Simulation summary

crystal & space group & method & result & measured \\
\hline
Ca2Mg2Al15 & R-3m & DFT (r2SCAN) & energy above the convex hull 19 meV atom⁻¹; cohesive energy of the solid 3.33 eV/atom; electronic DOS g(EF) 0.35 per eV per atom; Sommerfeld parameter γ from the bare DOS at EF 15.8 mJ/(mol K²); D_calc 2.48 g/cm3 & - \\
AgAu2Bi & P4/mmm & DFT (r2SCAN) & energy above the convex hull 131 meV atom⁻¹; cohesive energy of the solid 2.92 eV/atom; electronic DOS g(EF) 0.30 per eV per atom; Sommerfeld parameter γ from the bare DOS at EF 2.84 mJ/(mol K²); D_calc 14.44 g/cm3; spin-orbit-corrected formation energy per atom 0.143 eV/atom & - \\
Mg2WN3 & C2/c & DFT (r2SCAN) & energy above the convex hull 137 meV atom⁻¹; cohesive energy of the solid 5.23 eV/atom; electronic DOS g(EF) 0.07 per eV per atom; Sommerfeld parameter γ from the bare DOS at EF 0.96 mJ/(mol K²); D_calc 6.44 g/cm3; spin-orbit-corrected formation energy per atom -0.929 eV/atom & - \\
Pd14CuTe & Amm2 & DFT (r2SCAN) & energy above the convex hull 35 meV atom⁻¹; cohesive energy of the solid 4.03 eV/atom; electronic DOS g(EF) 1.15 per eV per atom; Sommerfeld parameter γ from the bare DOS at EF 43.5 mJ/(mol K²); D_calc 11.52 g/cm3; spin-orbit-corrected formation energy per atom -0.056 eV/atom & - \\
CeRhSi2 & Cmcm & DFT (r2SCAN) & energy above the convex hull 14 meV atom⁻¹; cohesive energy of the solid 5.66 eV/atom; electronic DOS g(EF) 0.91 per eV per atom; Sommerfeld parameter γ from the bare DOS at EF 8.56 mJ/(mol K²); D_calc 6.71 g/cm3 & Sommerfeld coefficient = 86 mJ/(mol K²) (below about 12 K, from the heat capacity, on a polycrystal) \\
Ba4Mg3Al & P4/mmm & DFT (r2SCAN) & energy above the convex hull 62 meV atom⁻¹; cohesive energy of the solid 2.17 eV/atom; electronic DOS g(EF) 0.78 per eV per atom; Sommerfeld parameter γ from the bare DOS at EF 14.72 mJ/(mol K²); D_calc 3.35 g/cm3 & - \\
Rh6ZnAs4 & P-6m2 & DFT (r2SCAN) & energy above the convex hull 76 meV atom⁻¹; cohesive energy of the solid 4.60 eV/atom; electronic DOS g(EF) 0.39 per eV per atom; Sommerfeld parameter γ from the bare DOS at EF 10.1 mJ/(mol K²); D_calc 9.89 g/cm3 & - \\
ZrCoNi4 & F-43m & DFT (r2SCAN) & energy above the convex hull 29 meV atom⁻¹; cohesive energy of the solid 5.12 eV/atom; electronic DOS g(EF) 0.62 per eV per atom; Sommerfeld parameter γ from the bare DOS at EF 8.76 mJ/(mol K²); D_calc 8.61 g/cm3 & - \\
Ir2FeAl & P4/mmm & DFT (r2SCAN) & energy above the convex hull 0.0 meV atom⁻¹; cohesive energy of the solid 6.26 eV/atom; electronic DOS g(EF) 0.36 per eV per atom; Sommerfeld parameter γ from the bare DOS at EF 3.44 mJ/(mol K²); D_calc 14.45 g/cm3; spin-orbit-corrected formation energy per atom -0.613 eV/atom & - \\
Ca6PtZn5 & Cmmm & DFT (r2SCAN) & energy above the convex hull 74 meV atom⁻¹; cohesive energy of the solid 2.47 eV/atom; electronic DOS g(EF) 0.63 per eV per atom; Sommerfeld parameter γ from the bare DOS at EF 17.8 mJ/(mol K²); D_calc 4.47 g/cm3; spin-orbit-corrected formation energy per atom -0.336 eV/atom & - \\
Ca3Tl & Fm-3m & DFT (r2SCAN) & energy above the convex hull 150 meV atom⁻¹; cohesive energy of the solid 2.29 eV/atom; electronic DOS g(EF) 0.79 per eV per atom; Sommerfeld parameter γ from the bare DOS at EF 7.44 mJ/(mol K²); D_calc 4.13 g/cm3; spin-orbit-corrected formation energy per atom -0.226 eV/atom & - \\
Pd4GeSi & Pnma & DFT (r2SCAN) & energy above the convex hull 2 meV atom⁻¹; cohesive energy of the solid 4.78 eV/atom; electronic DOS g(EF) 0.21 per eV per atom; Sommerfeld parameter γ from the bare DOS at EF 2.94 mJ/(mol K²); D_calc 9.96 g/cm3 & - \\
Ba2Ag3BiSb4 & P-4m2 & r2SCAN+rVV10 & energy above the convex hull 94 meV atom⁻¹; cohesive energy of the solid 3.25 eV/atom; electronic DOS g(EF) 0.19 per eV per atom; Sommerfeld parameter γ from the bare DOS at EF 4.6 mJ/(mol K²); D_calc 7.32 g/cm3; spin-orbit-corrected formation energy per atom -0.473 eV/atom & - \\
Pt2AgIn2 & P4/mbm & DFT (r2SCAN) & energy above the convex hull 79 meV atom⁻¹; cohesive energy of the solid 4.23 eV/atom; electronic DOS g(EF) 0.30 per eV per atom; Sommerfeld parameter γ from the bare DOS at EF 3.60 mJ/(mol K²); D_calc 13.04 g/cm3; spin-orbit-corrected formation energy per atom -0.387 eV/atom & - \\
CeCrPO & P4/nmm & DFT (r2SCAN) & energy above the convex hull 0.0 meV atom⁻¹; cohesive energy of the solid 5.51 eV/atom; electronic DOS g(EF) 0.73 per eV per atom; Sommerfeld parameter γ from the bare DOS at EF 6.88 mJ/(mol K²); D_calc 6.08 g/cm3 & - \\
Mg7Pd & R-3m & DFT (r2SCAN) & energy above the convex hull 58 meV atom⁻¹; cohesive energy of the solid 2.17 eV/atom; electronic DOS g(EF) 0.29 per eV per atom; Sommerfeld parameter γ from the bare DOS at EF 5.52 mJ/(mol K²); D_calc 2.86 g/cm3 & - \\